First-principles data

Formula  Symmetry  measured  Functional  Remark  Bulk modulus B [GPa]
La6 Pd1 Rh3  P2₁/m  -  DFT-r2SCAN  -  46
TaNb2VTe8  R3m  -  r2SCAN+rVV10  -  34
Br1 F3 Pd1 Rb2  Amm2  -  DFT-PBEsol  -  18
Ca1 Ir1 La2  R-3m  -  DFT-HSE06  -  25
C1 La2  P4/mmm  -  DFT-PBEsol  -  64
Ca1 Co4 O8  C2/m  -  r2SCAN+U  -  200
Ag1 Cs2 Nb1 S4  Fddd  -  r2SCAN+rVV10  -  19
Mn3 Sn1  P6₃/mmc  bulk modulus 64.5 GPa (hexagonal kagome, antiferromagnetic, single crystal, 300 K, resonant ultrasound spectroscopy)  PBE+D3  -  129
B2 Ba1 O6 Sr2  C2/m  -  DFT-r2SCAN  -  49
Al1 In1 Se3  P6₁  -  r2SCAN+rVV10  -  33
CsCu2TaSe4  Ama2  -  DFT-r2SCAN  -  21
Li5 Sb1 Te1  P4/mmm  -  r2SCAN+rVV10  -  31
Bi2 Si1 Ti6  P-62m  -  DFT-r2SCAN  -  107
CoSn  C2/m  -  DFT-r2SCAN  -  132
In2Ru2O7  Fd-3m  -  DFT-r2SCAN  -  211
zirconium germanate  I4₁/a  bulk modulus 238 GPa (high-pressure angle-dispersive powder X-ray diffraction)  vdW-DF2  -  183
Fe2 La1 Pb1  P6₃/mmc  -  DFT-r2SCAN  doubtful  66
As3 Cu1 La2 Ni4  P-4m2  -  DFT-r2SCAN  -  127
B4 Co8 Fe1 Ir3  Pm  -  DFT-r2SCAN  -  252
ordered TiIn₀.₅Ga₀.₅  P4/mmm  -  DFT-r2SCAN  -  116
K2 Mg2 O7 Si2  P-31m  -  DFT-r2SCAN  -  122
Ru5Al4Ge  P4/mmm  -  DFT-r2SCAN  -  223
Al1 Ti2 W1  P4/mmm  -  DFT-r2SCAN  -  153
C26H22Bi2Br6S4  P-1  -  r2SCAN+rVV10  -  12
C14H9BrN2  P21  -  r2SCAN+rVV10  -  13
Na2ScBiS4  P2/m  -  DFT-PBEsol  -  49
Al3 Ge2 Pd1 Y3  P-62m  -  MACE-MPA-0 (machine-learned potential)  -  81
indium monotelluride  P6₃/mmc  InTe (I4/mcm): bulk modulus 28.7 GPa (high-pressure diffraction)  r2SCAN+rVV10  -  23
Ge2 Hf1 N8 Si3  R-3m  -  PET-OMat-S+D3(BJ) (machine-learned potential)  -  235
Ag1 Pt3 Ru2  P4/mmm  -  DFT-PBEsol  -  255
orthorhombic cobalt monophosphide  -  -  DFT-r2SCAN  -  200
C1 N4 O2 Rb1  C2/c  -  r2SCAN+rVV10  -  26